Computed values

When VCrCo2 (P4/mmm) is calculated with r²SCAN, the bulk modulus is 200 GPa.
When Al5O3N3 (Pmm2) is calculated with r²SCAN, the bulk modulus is 134 GPa.
We ran r²SCAN on Zr6C2N (C2/m) and found that its bulk modulus is 131 GPa.
We ran GGA-PBEsol on Mn4GeTe5 (R-3m) (remark: not the ground state) and found that its bulk modulus is 43 GPa.
We ran r²SCAN+D3(BJ) on Kr (P6_3/mmc) and found that its bulk modulus is 3 GPa. In the lab, Kr (fcc, Fm-3m) shows a bulk modulus of 3.5 GPa (0 K, adiabatic).
When NiPt5 (C2/m) is calculated with r²SCAN, the bulk modulus is 247 GPa.
When Sr(PF6)2 (P-4m2) is calculated with r²SCAN+rVV10, the bulk modulus is 18 GPa.
When YHSe (P-6m2) is calculated with r²SCAN+rVV10, the bulk modulus is 90 GPa.
We ran r²SCAN on Hf2MnSi2 (P4/mbm) and found that its bulk modulus is 142 GPa.
When Ni2ZrSb (P6_3/mmc) is calculated with r²SCAN, the bulk modulus is 159 GPa.
When Tutton salt Tl2Mg(SO4)2·6H2O is calculated with r²SCAN, the bulk modulus is 27 GPa.
We ran HSE on BaCa5Ga2O2 (I4/mmm) and found that its bulk modulus is 48 GPa.
When CdB2ZrS3O3 (P1) is calculated with HSE, the bulk modulus is 35 GPa.
We ran MACE-MPA-0 (machine-learned potential) on KRbAg2O4 (Amm2) and found that its bulk modulus is 31 GPa.
When B2 FeRh (Pm-3m) is calculated with r²SCAN, the bulk modulus is 216 GPa.
We ran GGA-PBEsol on ZrNbMo (P3m1) and found that its bulk modulus is 163 GPa.
We ran r²SCAN on Ag4SbSe5 (I4/m) and found that its bulk modulus is 69 GPa.
We ran r²SCAN on LaScGa2 (P4/mmm) and found that its bulk modulus is 69 GPa.
When MnRu2As (Fm-3m) is calculated with r²SCAN, the bulk modulus is 224 GPa.
We ran r²SCAN on Sr2IrO4 (I4/mmm) and found that its bulk modulus is 149 GPa. Experimentally, Sr2IrO4 (I41/acd) has a bulk modulus of 162 GPa (20 K, synchrotron powder XRD in a diamond anvil cell with helium).
We ran r²SCAN on Nb5Si (Cmmm) and found that its bulk modulus is 180 GPa.
We ran r²SCAN on Er2Cu2In (P4/mbm) and found that its bulk modulus is 82 GPa.
When La3Pd4Cd4 (Immm) is calculated with SevenNet-0 (machine-learned potential), the bulk modulus is 71 GPa.
When Y4BiAsO4 (Cmmm) is calculated with GGA-PBEsol, the bulk modulus is 79 GPa.